compound & symmetry & system & functional & volume per atom [Å³/atom] & experiment \\
\hline
tetragonal ScCrRu4Ga2 & P4/mmm, no. 123 & - & DFT-r2SCAN & 14 & - \\
Ca8Pd6CuAg & Fmm2 & - & DFT-PBEsol & 23 & - \\
tetragonal Na2O & P42/mnm, no. 136 & - & OFR2 & 16 & Na2O (Fm-3m): volume = 14.25 Å³/atom (diffraction) \\
R-phase BiFeO3 & - & - & DFT-r2SCAN & 12 & volume = 12.40 Å³/atom (10 K, diffraction) \\
Ga2SbBi & I-42d & - & PET-OMAD-S (machine-learned potential) & 30 & - \\
monoclinic Li2Ba2ZrS5 & C2/m, no. 12 & +0.5% equibiaxial strain in (001) & PET-MAD-S 1.6 (machine-learned potential) & 24 & - \\
monoclinic CuMnAm2O6 & P21/c, no. 14 & - & r2SCAN+U & 12 & - \\
trigonal ReTiMoS6 & P3m1, no. 156 & - & rVV10 & 19 & - \\
rhombohedral TmCd2SbO6 & R3, no. 146 & - & DFT-r2SCAN & 13 & - \\
orthorhombic Cd2HgZnTe4 & Pmm2, no. 25 & - & r2SCAN+rVV10 & 33 & - \\
hexagonal V4AuC2P & P-6m2, no. 187 & - & r2SCAN+SOC & 12 & - \\
HgS & C2/c & - & r2SCAN+rVV10 & 24 & HgS (F-43m): volume = 25.05 Å³/atom (diffraction) \\